- MoCs3O4 (P2_1/m, #11): r2SCAN+U calculated energy band gap 1.35 eV
- InK2RbSb2 (Ibam, #72): r2SCAN+rVV10 calculated energy band gap 1.01 eV
- wolframite InTaO4 (P2/c): HSE06@PBE calculated energy band gap 5.46 eV
- AuCsS2 (P4/mbm, #127): AM05 calculated energy band gap 1.09 eV
- Nb3Se5Cl7 (P2_1/m, #11): vdW-DF3-opt2 calculated energy band gap 0.83 eV; vs experiment: band gap = 1.49 eV (monoclinic, 300 K)
- K5AgI4 (I4/mmm): HSE06 calculated energy band gap 2.07 eV
- tetragonal CrRbF3 perovskite (I4/mcm, #140): r2SCAN+U calculated energy band gap 2.16 eV
- Hg3AsS4Cl (P63mc), on the r2SCAN structure: QSGW calculated energy band gap 3.03 eV; vs experiment: band gap = 2.41 eV (optical absorption)
- Sr3Th2PuN6 (C2/m): r2SCAN calculated energy band gap 0.67 eV
- Ni4AgCa (I-4m2, #119): PBEsol+DMFT calculated energy band gap 0.00 eV
- Ga3Al2P2As3 (Cm, #8): HSE06 calculated energy band gap 2.02 eV
- BiNd3O6 (Ia-3, #206): HSE06 (remark: 4f levels left out) calculated energy band gap 3.52 eV
- Pt5Ta (C2/m, #12), (010) face, 7.8 Å slab: HSE06 calculated energy band gap 0.00 eV
- WTa6La8SiO32 (P1, #1): r2SCANh calculated energy band gap 4.31 eV
- NbLaO4 (P2_1/c, #14): HSE06 calculated energy band gap 4.91 eV; vs experiment: NbLaO4 (monoclinic fergusonite, C2/c): band gap = 4.35 eV (powder, UV-vis diffuse reflectance)
- Sn2Au3Sb (C2/c, #15), (100) face, 10.2 Å slab: PBEsol calculated energy band gap 0.00 eV